DFT results

ErB2C2 (space group P4/mbm) / DFT-r2SCAN / r2SCAN superconducting gap anisotropy on the Fermi surface: 28 % / ξ<sub>clean</sub> (r²SCAN): 231 nm / London magnetic penetration depth of the defect-free crystal from r2SCAN: 46 nm / electron–phonon coupling constant times mean square phonon energy in r2SCAN: 1483 meV² / r2SCAN logarithmically averaged phonon energy ħω_log: 35.5 meV / clean-limit depairing current density: 21 MA/cm²
LiBaSb (lithium barium antimonide) (space group P6<sub>3</sub>/mmc, No. 194) / r²SCAN+rVV10 / effective electron mass m<sub>n</sub>* in the direction of lowest mass: 0.315 mₑ / heaviest principal electron mass: 0.841 mₑ / electron effective mass for density of states calculations: 1.117 mₑ / energy separation to the next conduction band at the CBM: 0.48 eV / effective hole mass m<sub>h</sub>* along the direction of smallest mass: 0.337 mₑ / largest principal effective mass of holes: 0.495 mₑ
InSb<sub>2</sub>S<sub>4</sub>Cl (space group C2/m, No. 12), two-dimensional crystal, 1-layer-thick film / r²SCAN+D3(BJ) / cleavage energy E<sub>cl</sub>: 0.45 J m-2
rock-salt ZrC (space group Fm-3m), at 6 GPa / PET-OMAD-S (machine-learned potential) / K<sub>0</sub>: 232 GPa; vs experimental value: ZrC (Fm-3m) at ambient pressure: bulk modulus 223.1 GPa
Co<sub>4</sub>Fe<sub>3</sub>S<sub>8</sub> (cobalt iron sulfide) (space group P222, No. 16) / DFT-r2SCAN / max. atomic moment: 3.36 Bohr magnetons / saturation magnetic polarisation J<sub>s</sub>: 0.08 T
K2CdF4 (space group I4/mmm) / HSE06, on the structure from r²SCAN, of the electrons alone, at long wavelengths / HSE06 birefringence: 0.001 / n (HSE06): 1.411
CsInBr<sub>3</sub> (cesium indium bromide) (space group I4/m, No. 87) / r²SCAN+rVV10 / density: 4.38 g/cm3 / signed distance to the hull of all other phases (positive above): 21 meV per atom / cohesive energy (E<sub>coh</sub>): 2.99 eV per atom
BaSO3 (space group P21/m) / DFT-PBE / atomic volume: 17.0 Å^3/atom
LiNiVO4 (space group Imma), double counting: following, kelvin: 600 / PBEsol+DMFT at 600 K, paramagnetic / paramagnetic DMFT band gap: 2.7 eV / DMFT long-time local moment along one axis in the paramagnetic state, maximum over sites: 1.8 Bohr magnetons / largest instantaneous local magnetic moment along one axis from DMFT: 1.88 Bohr magnetons
rocksalt sodium fluoride (space group Fm-3m, No. 225), at 3 gigapascals / B3LYP / theoretical minimum direct energy gap: 9.013 eV; vs experimental value: NaF (Fm-3m) at ambient pressure: optical gap 10.6 eV (lowest absorption peak)
Tc2OsC (space group P-6m2) / r²SCAN with the coupling to phonons / Sommerfeld constant γ from r2SCAN: 6.03 mJ/(mol K²)
ilmenite NaBiO3 (space group R-3) / DFT-PBE / density: 6.15 g/cm3 / signed distance to the hull of all other phases (positive above): -20 meV per atom / cohesive energy (E<sub>coh</sub>): 3.75 eV per atom; vs experimental value: density 6.5 g/cm³ (given as relative density)
Ti<sub>2</sub>TlCBi<sub>2</sub> (space group P6<sub>3</sub>/mmc, No. 194) / DFT-r2SCAN / E<sub>form</sub>: -0.43 eV per atom
MgP4 (space group P21/c) / DFT-PBE / atomic volume: 20.0 Å^3/atom; vs experimental value: volume 19.46 Å³/atom (diffraction)
CsKAsP2 (space group Fmmm) / DFT-r2SCAN / density: 3.00 g/cm3 / signed distance to the hull of all other phases (positive above): 24 meV per atom / cohesive energy (E<sub>coh</sub>): 2.79 eV per atom
BAs with 25% BP, doped with 10^17.44 cm⁻³ Si, grown at 900 °C with anion share 0 / HSE (25% exact exchange, 33% in cubic BN) defect energies in mass action / log10 of the free hole concentration p in cm⁻³: 17.34 / decimal logarithm of the compensation charge density in cm⁻³: 13.29 / thermodynamic supersaturation: -0.525 eV
Y2Mg2S5 (space group Cmcm) / r²SCAN+rVV10 / first-stage gravimetric sulfur release capacity: 3.7 %
Cs<sub>2</sub>S<sub>2</sub>O<sub>8</sub> (cesium persulfate) (space group C2/m, No. 12) / r²SCAN+rVV10 / density: 3.10 g/cm3 / signed distance to the hull of all other phases (positive above): 112 meV per atom / cohesive energy (E<sub>coh</sub>): 4.14 eV per atom; vs experimental value: Cs2S2O8 (monoclinic, P21/c): density 3.47 g/cm³
SbAs3Se6 (space group P21) / DFT (LDA) / density: 5.81 g/cm3 / N(E<sub>F</sub>): 0.02 per eV per atom
RbCoO2 (space group I-42d) / r²SCAN+U / E<sub>form</sub>: -1.39 eV per atom
LiPaP<sub>2</sub> (lithium protactinium phosphide) (space group I4<sub>1</sub>/amd, No. 141) / HSE06 with spin-orbit coupling / theoretical VBM–CBM gap: 0.68 eV
tetragonal silver iodide (space group P4/nmm, No. 129) / r²SCAN+D4 / minimum VB1–VB2 splitting over states near the VBM: 0.00 eV / effective hole mass m<sub>h</sub>* along the direction of smallest mass: 0.72 mₑ / largest principal effective mass of holes: 0.93 mₑ / splitting between the top two valence bands at the VBM: 0.00 eV / average in-plane hole effective mass: 0.72 mₑ
NaGaOSe (space group R3m, No. 160) / DFT-r2SCAN / theoretical smallest direct band-gap energy E<sub>g</sub>,dir: 2.97 eV
K2Ni3F9 (space group P-3m1) / DFT-r2SCAN / density: 3.90 g/cm3 / cohesive energy (E<sub>coh</sub>): 4.12 eV per atom / N(E<sub>F</sub>): 1.052 per eV per atom